DFT results

In the lab, RbSb (P212121) shows a = 7.197, b = 7.315, c = 12.815 Å (diffraction, on the paper's own axes). RbSb (space group P212121) was studied in revPBE, where its lattice constant a equals 7.490 angstrom, its lattice parameter b equals 7.682 angstrom and its lattice constant c equals 13.298 angstrom.
An Y-on-Sr substitution (Y$_{Sr}$) in SrMg$_6$Al$_2$ (space group P4/mmm) (1 in 4) was studied in DFT-r2SCAN, where its lattice constant a equals 4.553 angstrom, its lattice constant c equals 10.37 angstrom, its avg. dopant–NN distance (16 neighbors) equals 3.568 angstrom and its ΔV/V (per-atom volumes) equals -1.921 %.
Within MS2, K$_2$CuGa$_3$Se$_6$ (space group C2/c) is found to have a lattice constant a of 11.049 angstrom, a lattice parameter b of 11.075 angstrom, a lattice constant c of 20.828 angstrom and an angle between the a and c axes of 97.79 °.
La2Zr2O5Te2 (space group I4/mmm) (at 12 GPa) was studied in DFT-HSE06, where its lattice constant a equals 4.023 angstrom, its lattice constant c equals 24.86 angstrom, its mass density equals 6.566 g cm⁻³, its average nearest-neighbor distance equals 2.296 angstrom, its shortest bond length from Zr to its first coordination sphere equals 1.902 angstrom and its longest Zr bond length in the first coordination shell equals 2.067 angstrom.
Within DFT-r2SCAN, Bi$_2$TeO$_6$ (space group Cmce) (at 3 GPa) is found to have a lattice constant a of 5.351 angstrom, a lattice parameter b of 16.40 angstrom, a lattice constant c of 5.369 angstrom, a mass density of 9.042 g cm⁻³, an average nearest-neighbor distance of 2.054 angstrom and a shortest bond length from Te to its first coordination sphere of 1.864 angstrom.
Experiment gives YbAgBi (P63mc) a = 4.806, c = 7.776 Å (powder XRD). Within DFT-r2SCAN, YbAgBi (space group P6$_3$mc) (remark: doubtful) is found to have a lattice constant a of 4.839 angstrom.
ordered BaMgAl$_{0.25}$Ga$_{0.75}$ (space group I4mm) (-1.5% uniaxial strain along [110]) was studied in DFT-r2SCAN, where its lattice constant a equals 6.791 angstrom, its lattice constant c equals 16.03 angstrom, its mass density equals 3.965 g cm⁻³, its average nearest-neighbor distance equals 3.095 angstrom, its shortest bond length from Mg to its first coordination sphere equals 2.852 angstrom and its longest Mg bond length in the first coordination shell equals 2.917 angstrom.
Experimentally, V2O3 (R-3c) has a = 4.952, c = 14.005 Å (corundum, 298 K) and a density of 4.87 g/cm³ (corundum, given as specific gravity). karelianite (V$_2$O$_3$) was studied in DFT-r2SCAN, where its lattice constant a equals 4.981 angstrom, its lattice constant c equals 14.04 angstrom, its mass density equals 4.949 g cm⁻³ and its average nearest-neighbor distance equals 1.974 angstrom.
Within DFT-r2SCAN, a Ge-on-Bi substitution (Ge$_{Bi}$) in a sheet of SiBiTe$_3$ (1 in 6) is found to have a lattice constant a of 7.269 angstrom, a thickness between the outermost atoms of 4.027 angstrom, an avg. dopant–NN distance (6 neighbors) of 2.986 angstrom and an areal strain based on area per atom of -1.786 %.
Sn2Ta2S5Se3 (space group P3m1) (at 3 GPa) was studied in r2SCAN+D3(BJ), where its lattice constant a equals 3.535 angstrom, its mass density equals 6.621 g cm⁻³, its average nearest-neighbor distance equals 2.535 angstrom and its mean distance between the tin site and the 6 closest atoms equals 2.579 angstrom.
W substituting for Ga in Heusler Co2MnGa (space group Fm-3m) (1 in 8) was studied in DFT-r2SCAN, where its lattice constant a equals 5.708 angstrom, its avg. dopant–NN distance (8 neighbors) equals 2.446 angstrom and its ΔV/V (per-atom volumes) equals 1.623 %.
Within DFT-r2SCAN, Rb$_2$CaCl$_2$I$_2$ (space group I4/mmm) is found to have a lattice constant a of 5.379 angstrom, a lattice constant c of 18.59 angstrom, a mass density of 3.308 g cm⁻³, an average nearest-neighbor distance of 3.085 angstrom, a shortest bond length from Ca to its first coordination sphere of 2.689 angstrom and a longest Ca bond length in the first coordination shell of 2.689 angstrom.
Within DFT-r2SCAN, Cd$_2$HgS$_3$ (space group Imm2) is found to have a lattice constant a of 4.178 angstrom, a lattice parameter b of 12.52 angstrom, a lattice constant c of 5.895 angstrom, a mass density of 5.620 g cm⁻³, an average nearest-neighbor distance of 2.551 angstrom and an average distance from Hg to its 4 nearest neighbors of 2.571 angstrom.
Measurements on RbPSe6 (Pca21) find a = 11.776, b = 6.858, c = 11.46 Å (293 K, diffraction, on the paper's own axes). RbPSe6 (space group Pca21) was studied in vdW-DF3-opt2, where its lattice constant a equals 11.812 angstrom, its lattice parameter b equals 6.762 angstrom and its lattice constant c equals 11.193 angstrom.
In the lab, La3Te4 (I-43d) shows a = 9.634 Å (Th3P4 type). Within vdW-DF2, La3Te4 (space group I-43d) is found to have a lattice constant a of 10.042 angstrom.
A S-on-O substitution (S$_{O}$) (site 5 of 7) in Zn$_3$Mo$_2$O$_9$ (space group P2$_1$/m) (1 in 36) was studied in DFT-HSE06, where its lattice constant a equals 7.858 angstrom, its lattice parameter b equals 7.124 angstrom, its lattice constant c equals 8.524 angstrom, its avg. dopant–NN distance (2 neighbors) equals 2.262 angstrom and its ΔV/V (per-atom volumes) equals 0.912 %.
Measurements on NaYTe4O10 (P42/nbc) find a = 8.934, c = 13.485 Å (298 K, diffraction). NaYTe$_4$O$_{10}$ (space group P4$_2$/nbc) was studied in r2SCAN0, where its lattice constant a equals 8.942 angstrom and its lattice constant c equals 13.318 angstrom.
Within DFT-r2SCAN, Hg$_3$Cu$_7$ (space group C2/m) is found to have a lattice constant a of 13.99 angstrom, a lattice parameter b of 3.948 angstrom, a lattice constant c of 5.404 angstrom, a mass density of 12.07 g cm⁻³, an average nearest-neighbor distance of 2.612 angstrom and a lattice angle β of the conventional cell of 105.1 °.
C16H4I4N4 (space group P-1) (at 1.5 GPa) was studied in r2SCAN+D3(BJ), where its lattice constant a equals 5.764 angstrom, its lattice parameter b equals 6.348 angstrom, its lattice constant c equals 11.14 angstrom, its mass density equals 3.265 g cm⁻³ and its average nearest-neighbor distance equals 1.371 angstrom.
Within DFT-HSE06, ordered Cd$_{0.8}$Hg$_{0.2}$Se (space group R3m) (at 8 GPa) is found to have a lattice constant a of 4.181 angstrom, a lattice constant c of 51.10 angstrom, a mass density of 6.729 g cm⁻³ and an average nearest-neighbor distance of 2.557 angstrom.
When Co2FeSi (Fm-3m) is measured, a = 5.645 Å (powder XRD). full-Heusler Co$_2$FeSi was studied in DFT-PBEsol, where its lattice constant a equals 5.545 angstrom, its mass density equals 7.863 g cm⁻³, its average nearest-neighbor distance equals 2.401 angstrom, its shortest bond length from Co to its first coordination sphere equals 2.401 angstrom and its longest Co bond length in the first coordination shell equals 2.401 angstrom.
Within DFT-PBEsol, a Mn-on-Co substitution (Mn$_{Co}$) in Ir$_2$Co (space group C2/m) (16.7% Mn) is found to have a lattice constant a of 9.621 angstrom, a lattice parameter b of 2.680 angstrom, a lattice constant c of 6.229 angstrom, an avg. dopant–NN distance (12 neighbors) of 2.621 angstrom and a ΔV/V (per-atom volumes) of 0.052 %.
Sn$_8$Si$_7$C (space group R3m) (at 1 GPa) was studied in DFT-r2SCAN, where its lattice constant a equals 4.147 angstrom, its lattice constant c equals 81.89 angstrom, its mass density equals 4.731 g cm⁻³, its average nearest-neighbor distance equals 2.469 angstrom, its shortest bond length from Si to its first coordination sphere equals 2.331 angstrom and its longest Si bond length in the first coordination shell equals 2.612 angstrom.
CsRbHgSn (space group Amm2) was studied in DFT-r2SCAN, where its lattice constant a equals 7.128 angstrom, its lattice parameter b equals 11.76 angstrom and its lattice constant c equals 8.489 angstrom.
Within DFT-r2SCAN, a P-on-Se substitution (P$_{Se}$) in Ga$_2$SeTe$_2$ (space group Cc) (1 in 6) is found to have a lattice constant a of 12.42 angstrom, a lattice parameter b of 7.099 angstrom, a lattice constant c of 7.948 angstrom, an avg. dopant–NN distance (2 neighbors) of 2.315 angstrom and a ΔV/V (per-atom volumes) of -0.548 %.
Ti2MnFePt2Al2 (space group P-4m2) was studied in DFT-PBEsol, where its lattice constant a equals 4.234 angstrom, its lattice constant c equals 5.995 angstrom, its mass density equals 10.05 g cm⁻³ and its average nearest-neighbor distance equals 2.591 angstrom.
Experiment gives NdN (Fm-3m) a = 5.161 Å (diffraction). Within DFT-r2SCAN, rock-salt NdN is found to have a lattice constant a of 5.161 angstrom.
PdS$_6$Br$_2$ (space group P$\bar{1}$) was studied in rev-vdW-DF2 (remark: doubtful), where its lattice constant a equals 4.265 angstrom.
Ag$_3$CuRu$_2$ (space group Amm2) was studied in DFT-r2SCAN, where its lattice constant a equals 4.670 angstrom, its lattice parameter b equals 2.719 angstrom, its lattice constant c equals 14.66 angstrom, its mass density equals 10.51 g cm⁻³, its average nearest-neighbor distance equals 2.705 angstrom and its shortest bond length from Ru to its first coordination sphere equals 2.675 angstrom.
Within DFT-r2SCAN, Ti$_2$Ru$_2$NiAl (space group P3m1) is found to have a lattice constant a of 4.243 angstrom and a lattice constant c of 5.250 angstrom.
Measurements on CdGeAs2 (I-42d) find a = 5.943, c = 11.217 Å (chalcopyrite, 298 K). chalcopyrite CdGeAs$_2$ (space group I$\bar{4}$2d) was studied in DFT-PBE, where its lattice constant a equals 6.055 angstrom and its lattice constant c equals 11.483 angstrom.
Within DFT-r2SCAN, TaTiAl$_{10}$ (space group R$\bar{3}$) (-0.5% biaxial strain in the (11-20) plane) is found to have a lattice constant a of 4.974 angstrom, a lattice constant c of 26.46 angstrom, a mass density of 4.363 g cm⁻³, an average nearest-neighbor distance of 2.729 angstrom, a shortest bond length from Ta to its first coordination sphere of 2.751 angstrom and a longest Ta bond length in the first coordination shell of 2.885 angstrom.